Calculated properties

| Formula | Space group | Case | Functional | Result | observed |
|---|---|---|---|---|---|
| tetragonal TiRhCoAl | P4mm | - | MACE-MPA-0 (machine-learned potential) | Hill shear modulus 76.78 GPa; E<sub>VRH</sub> 203.0 GPa; elastic constant C<sub>11</sub> 256.7 GPa; elastic constant C<sub>12</sub> 170.8 GPa; elastic constant C<sub>13</sub> 143.3 GPa; elastic constant C<sub>33</sub> 281.1 GPa | - |
| L12 Pt<sub>3</sub>In | Pm-3m | - | PET-OMAD-S (machine-learned potential) | volume per atom 15.9 A^3/atom | volume = 15.86 Å³/atom (diffraction) |
| monoclinic LiCa<sub>2</sub>NpO<sub>6</sub> | P2<sub>1</sub>/c | - | DFT (r2SCAN) | theoretical bandgap 1.28 eV | - |
| solid solution of 35 mol% CuI in CuBr, Li-doped at a level of 10^17.5 cm⁻³, after growth at 220 °C with anion share 1 | - | - | VASP (PBEsol with hybrid band edges) | log10 p (cm^-3) 17.85; acceptor level above the valence band maximum 0.207 eV; compensating charge density (log10 of the value in cm⁻³) 17.97; solute supersaturation Δμ -0.412 eV | - |
| HgTe | - | (110)-oriented film, ca. 14 Å thick, outermost tellurium exchanged for sulfur | DFT (PBE) | avg. NN distance r<sub>NN</sub> 2.717 Å; distance between the outermost atomic planes 11.35 Å; nearest-neighbor distance between a substituted site and the rest of the film 2.568 Å | - |
| trigonal PdAuSn<sub>2</sub> | P-3m1 | (11-20) slab, thickness t = 8.3 Å | DFT (PBEsol) | avg. NN distance r<sub>NN</sub> 2.700 Å; slab thickness d between the centres of the outermost atoms 6.206 Å; shortest interatomic distance d<sub>min</sub> 2.638 Å | - |
| beta-Ge<sub>3</sub>N<sub>4</sub> | P6<sub>3</sub>/m | (0001) slab, thickness t = 6.2 Å | DFT (PBE) | surface ionisation energy 6.21 eV | - |
| rhombohedral CrVCl<sub>6</sub> | R-3 | - | DFT (PBE) | D<sub>calc</sub> 3.04 g/cm³; energy relative to competing phases 123 meV per atom; cohesive energy E<sub>c</sub> 3.38 eV atom⁻¹ | - |